First-principles data

Task: estimate the r2SCAN with spin–orbit coupling result for KAc(SeO3)2 [R-3].
Answer: valence spin splitting 0.00 meV, valence spin splitting coefficient α 0.00 eV Å, conduction spin splitting 0.00 meV and conduction spin splitting coefficient α 0.00 eV Å

Task: estimate the DFT (r2SCAN) result for Mg2Au2Al [No. 127].
Answer: states at the Fermi level per eV per atom of its element (Au 5d) 0.068 and states at the Fermi level per eV per atom of its element (Al 3p) 0.61

Task: estimate the DFT (r2SCAN) result for Mg3PtAg [Cmcm].
Answer: shear modulus 28.2 GPa, Young's modulus 74.5 GPa, Poisson ratio 0.32, density 7.11 g/cm³, hydrostatic bulk modulus 61.6 GPa and universal anisotropy index 8.2

Q: What does DFT (r2SCAN) give for TaMoCrC [No. 99]?
A: The energy of formation is -0.3 eV/atom.

Q: What does r2SCAN+rVV10 give for C7H10AgClN2O4 [No. 2]?
A: The electron density of states mass is 6.9 m_e, the effective density of conduction states at 300 K is 4.5e+20 per cm³, the distance to the next conduction band is 0.12 eV, the hole mass is 11 m_e, the hole density of states mass is 7.9 m_e and the effective density of valence states at 300 K is 5.6e+20 per cm³.

Q: What does DFT (r2SCAN) give for the (10-14) surface plane of ordered Ga0.5Al0.5F3 [No. 148] (top layer 2 F, then GaAlF2)?
A: The surface energy is 1.0 J/m2.

Q: What does DFT (r2SCAN) give for LaMnGe2 [No. 11]?
A: The electrons per atom (filled shells, La 5d) is 2.1, the band centre from the Fermi level (filled shells, La 5d) is -2.60 eV, the electrons per atom (filled shells, La 4f) is 0.2, the band centre from the Fermi level (filled shells, La 4f) is -1.68 eV, the electrons per atom (filled shells, Mn 3d) is 5.6 and the band centre from the Fermi level (filled shells, Mn 3d) is -3.17 eV.

Q: What does AM05 give for a P-for-As substitution in InAs (1/16 substitution) (remark: doubtful: it includes the strain energy of another functional's geometry)?
A: The substitution energy is 0.1 eV.

Q: What does RPA+ on r2SCAN's orbitals give for Zr hopping between interstitial positions in CdTe (net charge +4) (remark: this method missed its lab check)?
A: The migration barrier (in all three dimensions) is 1.59 eV.

Q: What does DFT (r2SCAN) give for Ag2AlAsS4 [No. 1]?
A: The volume is 23 Å³/atom.

Q: What does HSE06+D3 give for NaCl-type HgPo?
A: The volume is 28 Å³/atom.
Experimentally, it has a volume of 30.52 Å³/atom (diffraction).

Task: estimate the DFT (r2SCAN) result for Au2Cu3AgIn8 [No. 1].
Answer: density 9.246 g/cm³, mean distance to the nearest neighbour 2.746 Å, lattice constant a 6.851 Å, lattice constant b 6.945 Å, lattice constant c 6.960 Å and mean distance from Ag to its 10 nearest neighbours 2.843 Å